{"compound": "AlAuCu4", "space_group": "C2/m", "method": "r²SCAN", "unscreened Drude plasma energy [eV]": 8.16, "lowest of the three principal unscreened plasma energies [eV]": 7.93, "energy of the lowest plasmon mode [eV]": 11.58, "plasmonic quality factor −ε1/ε2 at 633 nm": 2.1, "fraction of incident sunlight absorbed by an opaque specimen [%]": 22, "fraction of daylight transmitted by a 10-nm-thick film [%]": 44}
{"compound": "tetragonal YNbO4", "space_group": "I41/a", "observed": "YNbO4 (C2/c): volume 12.22 Å³/atom (diffraction)", "method": "HSE", "volume per atom [Å³ per atom]": 12.3}
{"compound": "TaLa2NaSO5", "space_group": "Pc", "method": "MACE-MPA-0+D3(BJ) (machine-learned potential)", "heat of formation [eV atom⁻¹]": -3.02}
{"compound": "TiS", "space_group": "P6_3/mmc", "observed": "a = 3.299, c = 6.38 Å (NiAs type, 298 K), density 4.46 g/cm³ (hexagonal, theoretical density)", "method": "r²SCAN", "lattice constant a [Å]": 3.268, "unit cell dimension c [Å]": 6.426, "density ρ [g/cm3]": 4.467, "nearest-neighbor distance averaged over all atoms [Å]": 2.478, "mean separation ⟨d⟩ between titanium and its 6 closest neighbors [Å]": 2.478}
{"compound": "Na2NiZrP4O14", "space_group": "P1", "method": "r²SCAN+U", "average spin moment ms per Ni site including the moments it induces [Bohr magnetons]": 2}
{"compound": "Sr4Ti4O11", "space_group": "Amm2", "method": "r²SCAN+U", "number of electrons in occupied 3d states per Ti atom": 2.1, "occupied Ti 3d band centre relative to EF [eV]": -5.54, "number of electrons in occupied 2p states per O atom": 5.1, "occupied O 2p band centre relative to EF [eV]": -5.29}
{"compound": "Fe5NbTi4", "space_group": "P4/mmm", "method": "r²SCAN", "B0 [GPa]": 186}
{"compound": "Cu2AgPS4", "space_group": "I-42m", "system": "hydrogen interstitial, Δμ at the growth limit of lowest defect ΔHf", "method": "r²SCAN with HSE06 band edges", "E_f(q = +1, EF = E_VBM) [eV]": 0.70, "E_f(q = 0, EF = E_VBM) [eV]": 2.39, "E_f(q = -1, EF = E_VBM) [eV]": 3.23, "E_f(q = -2, EF = E_VBM) [eV]": 5.94, "E_f(q = -3, EF = E_VBM) [eV]": 8.68}
{"compound": "Ba2IrCuAl4", "space_group": "Amm2", "system": "(100) surface, ending in Al over BaIr and, on the other side, ending in Al over BaCu", "method": "r²SCAN", "mean surface energy γ [J/m²]": 0.99, "mean surface stress (fxx + fyy)/2 (tension positive) [N/m]": 0.3}
{"compound": "crystalline NbTi on amorphous HfO2", "method": "r²SCAN", "remark": "a learned potential made the glass", "separated-electrode WF [eV]": 4.271, "unrelaxed interfacial separation energy per unit area [J/m²]": 3.506}
{"compound": "NaLaS2O8", "space_group": "P-1", "system": "neutral lanthanum-site vacancy, lanthanum chemical potential at its upper limit", "method": "r²SCAN", "formation energy of the unrelaxed defect [eV]": 16.93, "variation of the total magnetic moment [Bohr magnetons]": 1}
{"compound": "Zr3B4", "space_group": "Immm", "method": "r²SCAN", "elastic stiffness C44 [GPa]": 185, "elastic stiffness C55 [GPa]": 188, "elastic stiffness C66 [GPa]": 167}